At the r2SCAN meta-GGA level, BaYCuS$_{3}$ in Cmcm shows a nearest neighbours (Cu–S) of 2.33 Å, a nearest neighbours (Y–S) of 2.71 Å and a nearest neighbours (Ba–S) of 3.14 Å.

At the r2SCANh level, Ca7GeMo8O32 in P1 shows a density of 4.36 g/cm³ and an energy above competing phases of 37 meV/atom.

According to HSE06 hybrid DFT, interstitial H in Cu2GaAlSe2S2 in C2 has a transition level above valence band (+1/-1) of 1.12 eV and a transition level below conduction band (+1/-1) of 1.05 eV.

According to r2SCAN meta-GGA, LaRh$_{2}$B$_{2}$C in I4/mmm has a mean on site force constant (La) of 109 N/m, a mean on site force constant (Rh) of 199 N/m, a mean on site force constant (B) of 205 N/m and a mean on site force constant (C) of 321 N/m.

At the r2SCAN meta-GGA level, CoRhGe$_{2}$ in Pmc2$_{1}$ shows an elastic constant (C44) of 118 GPa, an elastic constant (C55) of 113 GPa and an elastic constant (C66) of 96.9 GPa.

According to HSE12s, Cs$_{2}$LiOCl in P4/mmm has a computed band gap of 3.35 eV.

According to r2SCAN with HSE06 band edges, a hydrogen interstitial defect in chalcopyrite AGSe (in the growth environment that most promotes this defect) has a formation energy with Fermi level at valence band top (charge +1) of 0.76 eV and a formation energy with Fermi level at valence band top (charge -1) of 3.22 eV.

According to r2SCAN+rVV10, the In$_{7}$S$_{10}$(11$\bar{2}$0) surface in R32 (S-terminated, with 2 S beneath, from the bulk band edges) has a surface ionization energy of 6.40 eV.

According to r2SCAN meta-GGA, CaGa2Bi in P4/mmm (remark: metallic, and in good metals electrons carry most of the heat) has a bulk over shear modulus of 2.94, a longitudinal sound speed of 3.05 km/s, a transverse sound speed of 1.48 km/s, a mean sound speed of 1.66 km/s, a Debye temperature of 171 K and a minimum lattice thermal conductivity of 0.40 W/(m K).

At the r2SCAN meta-GGA level, V$_{2}$Pd$_{2}$C in R$\bar{3}$m shows a shear modulus of 79.8 GPa, a Young's modulus of 212 GPa, a Poisson ratio of 0.33, a density of 8.78 g/cm³, a hydrostatic bulk modulus of 203 GPa and a universal anisotropy index of 0.42.

At the r2SCAN+rVV10 shifted to the HSE06 gap level, C$_{30}$H$_{30}$N$_{4}$O$_{8}$ in P$\bar{1}$ shows a computed onset above band gap of 0.01 eV, an onset of direct absorption at 10 per μm of 3.82 eV, a direct absorption at 589 nm of 0.00 per μm and an efficiency of an ideal solar cell 0.5 μm thick by direct absorption of 9.3 %.

At the r2SCAN meta-GGA level, InGaO3 in Pnma shows a formation energy of -1.97 eV/atom.

At the r2SCAN meta-GGA level, La$_{12}$Ga$_{5}$Al in Immm shows an electrons per atom (filled shells, Ga 4p) of 2.1, a band centre from the Fermi level (filled shells, Ga 4p) of -1.25 eV, an electrons per atom (filled shells, Al 3p) of 2.3 and a band centre from the Fermi level (filled shells, Al 3p) of -1.08 eV.

At the r2SCAN meta-GGA level, Ti$_{4}$C$_{2}$P in Cmcm shows a volume of 12.4 Å³/atom.

According to r2SCAN meta-GGA, CaIrInSn in Amm2 has a states at the Fermi level of 0.40 per eV per atom.

According to r2SCAN meta-GGA, Na$_{2}$ZrMo$_{3}$O$_{12}$ in C2/c has an elastic constant (C11) of 105 GPa, an elastic constant (C12) of 40.9 GPa, an elastic constant (C13) of 19.5 GPa, an elastic constant (C22) of 72.9 GPa, an elastic constant (C23) of 43.2 GPa and an elastic constant (C33) of 121 GPa.

At the r2SCAN meta-GGA level, Mo$_{3}$WO$_{12}$ in P1 (remark: without LO-TO splitting) shows a highest zone-center phonon of 1038 cm-1.

According to r2SCAN meta-GGA, CuCd$_{2}$GaS$_{4}$ in I$\bar{4}$ has an electron effective mass of 0.14 m_e.

At the HSE06 with spin–orbit coupling level, the AlP$_{0.625}$Sb$_{0.375}$–GaAs heterointerface (substrate: GaAs(001)) shows an electron barrier from the first layer into the second of 0.045 eV, a hole barrier from the first layer into the second of -0.038 eV, a computed first layer's gap of 1.298 eV and a computed second layer's gap of 1.304 eV.

At the r2SCAN meta-GGA level, Pd9Cu2Zn in P4/mmm shows a plasma frequency of 5.87 eV, a rms Fermi velocity of 4.12 ×10⁵ m/s, a resistivity times mean free path of 7.26 ×10⁻¹⁶ Ω m², a lowest plasma frequency of 5.63 eV, a highest plasma frequency of 5.99 eV and a resistivity times mean free path along best axis of 7.05 ×10⁻¹⁶ Ω m².

At the HSE06 hybrid DFT level, NaMnAsO$_{4}$ in I$\bar{4}$ shows a volume of 16.0 Å³/atom. When NaMnAsO4 (Pnma) is measured, the volume is 12.76 Å³/atom (diffraction).

At the r2SCAN meta-GGA level, LuAg$_{5}$F$_{8}$ in I$\bar{4}$ shows a computed least direct gap of 1.23 eV.

According to r2SCAN meta-GGA, arsenic replacing iron in CuAl2-type diiron boride (site fraction 1/16) has a lattice constant a of 5.132 Å, a lattice constant c of 4.218 Å, a mean distance from the doped site to its 15 nearest neighbours of 2.556 Å and a change in volume per atom of 1.224 %.

At the r2SCAN+rVV10 level, RbNa$_{2}$BiCl$_{6}$ in R3 shows an electrons per atom (filled shells, Rb 4p) of 6.0, a band centre from the valence band top (filled shells, Rb 4p) of -8.62 eV, an electrons per atom (filled shells, Bi 6s) of 2.0, a band centre from the valence band top (filled shells, Bi 6s) of -8.61 eV, an electrons per atom (filled shells, Bi 6p) of 1.8 and an electrons per atom (filled shells, Cl 3p) of 5.6.

At the r2SCAN meta-GGA level, ZnSnAsP in I2$_{1}$2$_{1}$2$_{1}$ (remark: signs depend on the cell's orientation) shows a piezoelectric strain coefficient (d14) of -1.3 pC/N, a piezoelectric strain coefficient (d25) of -1.4 pC/N and a piezoelectric strain coefficient (d36) of -0.9 pC/N.

At the PET-OMat-S (machine-learned potential) level, AuGeSb in F$\bar{4}$3m shows a longitudinal speed of sound in a polycrystal of 3.201 km/s, a transverse speed of sound in a polycrystal of 0.842 km/s and an elastic Debye temperature of 99.05 K.

According to HSE06 hybrid DFT, Li$_{4}$Br$_{3}$F in Pmn2$_{1}$ has a computed band gap of 5.96 eV.

According to r2SCAN+rVV10 with HSE06 band edges, Co on Mg's site in MgHgSe2 in P3m1 (in the growth that favours it most) has a formation energy with Fermi level in mid gap of 0.24 eV.

At the r2SCAN+rVV10 level, KGaGeTe$_{3}$ in Cmcm shows a colour CIELAB (L*) of 69, a colour CIELAB (a*) of -1, a colour CIELAB (b*) of 0.00 and a colour CIELAB (C*) of 1.

At the DFT (PBEsol) level, Ca2PdNiZn in Imm2 (at 20 GPa) shows a lowest optical phonon at the zone centre (negative if imaginary) of 111.6 cm⁻¹.

At the r2SCAN meta-GGA level, Er(HSO4)3 in P21/c shows a mean Bader charge (Er) of 2.40 e, a mean Bader charge (H) of 0.67 e, a mean Bader charge (S) of 4.10 e and a mean Bader charge (O) of -1.39 e.

According to HSE06 with spin–orbit coupling, holes in SrSiTeO$_{6}$ in P312 (remark: The holes are so heavy that they may hop rather than move in bands, which the calculation assumes) has a Seebeck coefficient at 900 K (doping 1e+18 per cm³) of 912 μV/K, a Seebeck coefficient at 900 K (doping 1e+19 per cm³) of 714 μV/K, a Seebeck coefficient at 900 K (doping 1e+20 per cm³) of 516 μV/K and a Seebeck coefficient at 900 K (doping 1e+21 per cm³) of 316 μV/K.